{"compound": "Zr5InBi3", "space_group": "P63/mcm", "system": "(0001) surface", "method": "r2SCAN", "vacuum work function [eV]": 3.51}
{"compound": "Li4Pu3AsS8", "space_group": "R-3m", "method": "r2SCAN shifted to the HSE06 gap", "calculated absorption onset relative to the band gap [eV]": 0.27, "photon energy at which the direct absorption coefficient reaches 10 μm⁻¹ [eV]": 2.73, "coefficient of direct absorption for 589 nm light [per μm]": 0.00, "ideal solar cell efficiency for a 0.5 μm thick absorber with direct absorption only [%]": 15.0}
{"compound": "ScPtIn", "space_group": "P-62m", "method": "r2SCAN", "vibrational Helmholtz free energy at 50 K [meV/atom]": 23, "vibrational Helmholtz free energy at 100 K [meV/atom]": 18, "vibrational Helmholtz free energy at 200 K [meV/atom]": -7, "vibrational Helmholtz free energy at 298 K [meV/atom]": -42, "vibrational Helmholtz free energy at 600 K [meV/atom]": -196, "vibrational Helmholtz free energy at 1000 K [meV/atom]": -459}
{"compound": "Cu3IrSr", "space_group": "Cmcm, no. 63", "method": "r2SCAN", "Ir 5d orbital occupancy per atom": 8.2, "normalized first moment of the occupied Ir 5d projected density of states about EF [eV]": -3.09, "Cu 3d orbital occupancy per atom": 9.8, "normalized first moment of the occupied Cu 3d projected density of states about EF [eV]": -2.91}
{"compound": "Ni3GeP", "space_group": "Cm, no. 8", "method": "r2SCAN", "interband imaginary permittivity ε″ at 3 eV": 12, "interband imaginary permittivity ε″ at 5 eV": 11}
{"compound": "Zr2AlNi2N5", "space_group": "P1, no. 1", "method": "r2SCAN", "heat of formation [eV atom⁻¹]": -1.03}
{"compound": "TaCoSe4", "space_group": "Pmn21, no. 31", "method": "r2SCAN+rVV10", "volume [Å^3/atom]": 20.9}
{"compound": "wolframite-type MoNiO4", "system": "under biaxial strain of -2% in the (001) plane", "method": "HSE06", "remark": "not the ground state", "highest spin moment of any atom [μ_B]": 1.733, "ΔE vs. the undeformed cell [meV/atom]": 7.662, "mean in-plane stress σ∥ (positive = tensile) [GPa]": -5.950, "observed": "unstrained MoNiO4 (C2/m): ordered moment = 1.62 μB (for Ni, 1.5 K, neutron powder diffraction)"}
{"compound": "NiHfS3", "space_group": "R3c", "method": "r2SCAN+rVV10", "net spin moment [μB per atom]": 0.00}
{"compound": "Al4AuLaGe2", "space_group": "R-3m, no. 166", "method": "r2SCAN", "Au–Al nearest-neighbor distance [Å]": 2.57, "Al–Ge nearest-neighbor distance [Å]": 2.59, "La–Ge nearest-neighbor distance [Å]": 3.11}
{"compound": "MgP3O9", "space_group": "Cc, no. 9", "method": "r2SCAN", "heat of formation [eV atom⁻¹]": -2.28}
{"compound": "P2Se3", "space_group": "P-3m1, no. 164", "method": "rev-vdW-DF2", "lowest q = 0 optical phonon frequency ν_opt (minus sign if imaginary) [cm⁻¹]": 58.34}
{"compound": "CrInCl4", "space_group": "C2/c, no. 15", "method": "r2SCAN+U+rVV10", "saturation magnetization [T]": 0.22}
{"compound": "Sn4GeSe6", "space_group": "Cc, no. 9", "method": "HSE06", "calculated direct gap Eg^dir [eV]": 1.19, "calculated E_gap with SO coupling [eV]": 1.06, "calculated SOC-corrected minimum direct gap [eV]": 1.10}
{"compound": "Fe3Pt/3C-SiC (001)", "method": "r2SCAN with HSE06 band edges", "remark": "this method failed its lab check", "electron barrier height [eV]": 0.36, "hole barrier height [eV]": 1.86}
{"compound": "wurtzite GaN", "system": "Fe at an interstitial site (Fe_i), growth conditions most conducive to defect formation", "method": "r2SCAN with HSE06 band edges", "defect formation energy E^f for a mid-gap Fermi level [eV]": 4.94}